DFT results

Experimentally, Pd(IO3)2 (Pbca) has a = 5.839, b = 6.037, c = 15.071 Å (293 K, diffraction, on the paper's own axes). Within BEEF-vdW, Pd(IO₃)₂ (space group Pbca) is found to have a lattice constant a of 6.470 Å, a lattice constant b of 6.636 Å and a lattice constant c of 14.837 Å.

MoPd₆Cu (space group P4/mmm) was studied in r2SCAN, where its calculated band gap equals 0.00 eV.

orthorhombic AuSn₄ (010) on a cubic ScN (100) substrate was studied in r2SCAN+rVV10 (remark: this method failed a lab check: work of separation), where its work of separation equals 0.927 J/m².

Within HSE06+SOC, n-type carriers in Zr₃Ni₄Bi₂Sb₂ (space group I-42m) is found to have a Seebeck coefficient at 600 K (doping 1e+18 per cm³) of -517 μV/K, a Seebeck coefficient at 600 K (doping 1e+19 per cm³) of -420 μV/K, a Seebeck coefficient at 600 K (doping 1e+20 per cm³) of -234 μV/K and a Seebeck coefficient at 600 K (doping 1e+21 per cm³) of -93 μV/K.

Ni₃Zn₂As (space group R-3m) was studied in r2SCAN, where its interband ε2 (0.5 eV) equals 33, its interband ε2 (0.75 eV) equals 35, its interband ε2 (1 eV) equals 39, its interband ε2 (1.25 eV) equals 38, its interband ε2 (1.5 eV) equals 28 and its interband ε2 (2 eV) equals 16.

In₃AlP₄ (space group P-43m) was studied in HSE06, where its electronic permittivity equals 8.54, its refractive index equals 2.92, its birefringence equals 0.000, its reflectance below the gap equals 0.240 and its electronic polarisability equals 33.2 Å³ per formula unit.

MgZrGa (space group I4/mmm) was studied in r2SCAN, where its states at the Fermi level per eV per atom of its element (Zr 4d) equals 0.72, its states at the Fermi level per eV per atom of its element (Ga 4s) equals 0.009 and its states at the Fermi level per eV per atom of its element (Ga 4p) equals 0.24.

Within r2SCAN, Ba₂Ga₃Si (space group P-6m2) is found to have a density of states within about 0.2 eV of the Fermi level of 0.534 states/eV per atom, a Drude plasma energy (mean over directions) of 3.198 eV, a Drude plasma energy (in the basal plane) of 3.824 eV, a resistivity times mean free path, ρλ (mean over directions) of 23.51 10⁻¹⁶ Ω m² and a resistivity times mean free path, ρλ (in the basal plane) of 16.63 10⁻¹⁶ Ω m².

Within r2SCAN, Mg₂ZnSn (space group Fm-3m) is found to have a volume of 20.8 Å³ per atom.

Within r2SCAN+U+rVV10, CuMg5Cl12 (space group C2/m) is found to have a mean Bader charge (Cu) of 1.04 e, a mean Bader charge (Mg) of 1.74 e and a mean Bader charge (Cl) of -0.81 e.

K₂SrP₄O₁₂ (space group I-4) was studied in r2SCAN, where its isochoric specific heat at 298 K equals 0.654 J/(g K).

Within HSE06+SOC, free holes in palladosilicide (Pd₂Si) is found to have a highest power factor over relaxation time (300 K) of 1.4 ×10¹⁰ W/(m K² s), a highest power factor over relaxation time (600 K) of 5.3 ×10¹⁰ W/(m K² s) and a highest power factor over relaxation time (900 K) of 11 ×10¹⁰ W/(m K² s).

C₆H₄FeN₃O₄S (space group P-1) was studied in r2SCAN+rVV10, where its hole mass (at 23° from [1−1−1]) equals 1.6 m_e, its hole mass (at 3° from [01−1]) equals 2.7 m_e and its hole mass (at 21° from [111]) equals 5.2 m_e.

Within r2SCAN, WC-type HfS (space group P-6m2) is found to have an interband ε2 (0.5 eV) of 16, an interband ε2 (0.75 eV) of 13, an interband ε2 (1 eV) of 13, an interband ε2 (1.25 eV) of 15, an interband ε2 (1.5 eV) of 17 and an interband ε2 (2 eV) of 22.

Within r2SCAN, Na3Mg2TcO6 (space group C2/m) is found to have a mean Bader charge (Na) of 0.86 e, a mean Bader charge (Mg) of 1.75 e, a mean Bader charge (Tc) of 2.29 e and a mean Bader charge (O) of -1.39 e.

Within r2SCAN+U and HSE06, MoO(PO4) (space group Cc) is found to have a static permittivity of 8.6.